First-principles data

With DFT-r2SCAN, we obtain for FrMgPO₄·6H₂O (F-43m) an electron density-of-states effective mass of 0.48 m0, a 300 K effective density of conduction-band states NC of 8.3e+18 cm⁻³, an energy offset of the second conduction band from the first of 2.57 eV, a hole effective mass of 4.6 m0, a hole density-of-states effective mass of 12 m0 and an effective density of states for holes at T = 300 K of 1.1e+21 cm⁻³.

Calculations on BaAg₂AlSe₄ (I222) with r2SCAN+rVV10 yield an elastic stiffness constant C11 of 100 GPa, an elastic stiffness constant C12 of 50.5 GPa, an elastic stiffness constant C13 of 31.6 GPa, an elastic stiffness constant C22 of 79.8 GPa, an elastic stiffness constant C23 of 27.6 GPa and an elastic stiffness constant C33 of 60.6 GPa.

Calculations on CsRb₂CaF₅ (Immm) with DFT-r2SCAN yield a zz component of the Cs electric-field-gradient tensor in its principal axis system of 8.24 ×10²¹ V/m², an asymmetry parameter η of the Cs EFG tensor of 0.22, a modulus of the cesium nuclear quadrupole coupling e²Qq/h of 0.683 MHz, a highest nuclear quadrupole resonance frequency of cesium of 0.146 MHz, a zz component of the Rb electric-field-gradient tensor in its principal axis system of -4.65 ×10²¹ V/m² and an asymmetry parameter η of the Rb EFG tensor of 0.44.

With DFT-r2SCAN, we obtain for Mg₂Al (C2/m) an intraband plasma frequency of 7.84 eV, a root-mean-square Fermi velocity of 11.1 ×10⁵ m/s, a ρ0 × λ of 9.44 ×10⁻¹⁶ Ω m², a ħω_p,min of 7.49 eV, a max. plasma freq. of 8.15 eV and a resistivity × MFP along the best axis of 8.81 ×10⁻¹⁶ Ω m².

Calculations on Be₄ZnCd₃S₂Te₆ (Fmm2) with MACE-MPA-0 (machine-learned potential) yield a bulk modulus K of 52 GPa.

With CHGNet 0.3.0 (machine-learned potential), we obtain for V₂Pd (P4/nmm) (external pressure of 2 GPa) a lowest Γ-point phonon frequency excluding acoustic modes (imaginary reported as negative) of 81.35 cm-1.

Calculations on Sr₂LaBiO₆ (P2₁/c) with r2SCAN shifted to the HSE06 gap yield a refractive index n (λ → ∞) of 1.99, an electronic contribution to the dielectric constant of 3.95, a refractive index at a wavelength of 589 nm of 2.04, an optical birefringence (λ → ∞) of 0.021, an optical anisotropy Δn (589 nm) of 0.023 and an Abbe value of 24.

With B3PW91, we obtain for CdInAsS (R3m) (+1.5% uniaxial strain along [0001], other dimensions held) a theoretical smallest direct gap of 0.965 eV.

Calculations on ScNiAs (P6₃mc) with DFT-HSE06 yield a theoretical band gap Eg of 0.00 eV.

Calculations on KTlGeO₄ (P2₁/m) with r2SCAN shifted to the HSE06 gap yield a theoretical offset of the absorption onset above the band gap of 0.05 eV, a direct absorption edge (α = 10 μm⁻¹) of 3.85 eV, a direct absorption coefficient at 589 nm of 0.00 per μm and an ideal solar cell efficiency for a 0.5 μm thick absorber with direct absorption only of 8.3 %.

Calculations on the Ni₄SiB(1 0 1) surface (P4/nbm) (spin-restricted) with DFT-r2SCAN yield a surface energy γ of 2.14 J m⁻².

With r2SCAN+U, we obtain for CaV₂O₅ (Cmcm) a cell volume per atom of 14.4 Å3/atom.

With DFT-r2SCAN, we obtain for EuB₁₂H₁₂ (P31c) a net magnetization of 0.28 μB per atom.

With DFT-r2SCAN, we obtain for LaAg7Al5 (Imm2) a width of the hyperbolic frequency range of 0.00 eV and an absorptive part ε2 of the interband dielectric function averaged from 800 to 2500 nm of 54.

With r2SCAN+D4, we obtain for Sb₂AsSe₂ (R-3m) a depth of the highest occupied state below the vacuum level in an isolated layer of 5.344 eV, a vacuum level difference across the freestanding monolayer of 0.00 eV, a theoretical bandgap difference ΔEg (isolated layer minus bulk crystal) of 0.00 eV, an areal magnetization of an isolated monolayer of 0 μB per nm² and an area-normalized exfoliation energy of 20.1 meV/Å^2.

With DFT-r2SCAN, we obtain for alpha-VO(SO₄) a bulk modulus K of 50 GPa.

Calculations on PtTe (R-3m) (under biaxial strain of +0.8% in the (0001) plane) with HISS yield a theoretical band gap Eg of 0.00 eV. Experiment gives unstrained PtTe (R-3m) a band gap of 0 eV (a metal, no gap).

With DFT-r2SCAN, we obtain for Rh4IrPt4 (I4/mmm) a number of 4d electrons per rhodium atom in filled states of 8.2, a normalized first moment of the occupied Rh 4d projected density of states about EF of -2.98 eV, a number of 5d electrons per iridium atom in filled states of 7.9, a normalized first moment of the occupied Ir 5d projected density of states about EF of -3.38 eV, a number of 5d electrons per platinum atom in filled states of 8.8 and a normalized first moment of the occupied Pt 5d projected density of states about EF of -3.97 eV.

Calculations on GaAlSn (F-43m) with DFT-r2SCAN yield a total DOS at the Fermi energy calculated with SOC of 0.13 per eV per atom.

Calculations on ScIn₂N₃ (P-3m1) with DFT-PBEsol yield a formation energy per atom of -0.59 eV atom⁻¹.

Calculations on Ag₆ZnAl₅ (C2/m) with DFT-r2SCAN yield an average partial charge on silver by Bader partitioning of -0.73 e, an average partial charge on zinc by Bader partitioning of 0.11 e and an average partial charge on aluminum by Bader partitioning of 0.86 e.

With DFT-r2SCAN, we obtain for the (010) surface of CaPdAl (Pbcm) (ending in Ca over Pd and, on the other side, ending in 2 Al over Ca) an average surface energy of 1.26 J m⁻² and a tensile surface stress averaged over both faces and all in-plane directions of 0.5 N/m.

With MACE-MPA-0 (machine-learned potential), we obtain for Ga₄C₃ (R-3m) (in the unit cell of Al₄C₃) (remark: without LO-TO splitting) a highest phonon wavenumber at q = 0 (without LO–TO splitting) of 636 cm-1.

Calculations on BeAl₂SiN₄ (I-42m) with DFT-r2SCAN yield an ordinary refractive index of 2.065 and an index of refraction for c-polarized light of 2.065.

With DFT (LDA), we obtain for CrNi5Cu2 (I4/mmm) (remark: doubtful: it includes the strain energy of another functional's geometry) a formation energy per atom of 0.02 eV atom⁻¹.

With DFT-r2SCAN, we obtain for HfRhGa (P-62m) a bulk modulus K of 162 GPa.

With r2SCAN, Reuss's bound at 300 K, we obtain for Ti2MoCu (Fm-3m) a BR (300 K, r2SCAN) of 160.0 GPa.

With r2SCAN+rVV10, we obtain for C₁₂H₁₅NO₅ (P2₁) an E(VB) − E(VB−1) of 0.56 eV.

With r2SCAN+U, we obtain for the (12-1) surface of Ca2MnVO6 (P21/m) (ending in 2 O over O, from the bulk band edges) a surface ionization energy of 5.99 eV.

With DFT-HSE06, we obtain for ScGa₂Al₂N₅ (R3m) a theoretical smallest direct gap of 3.796 eV.

Calculations on CaZrGe2O7 (C2) with DD-r2SCANH with spin-orbit coupling yield a theoretical band gap Eg of 7.52 eV.

Calculations on Ti3IrS6 (R-3) with DFT-r2SCAN yield a CIELAB lightness L* of 66, an a* of 7, a colour coordinate b* of 5 and a C* of 9.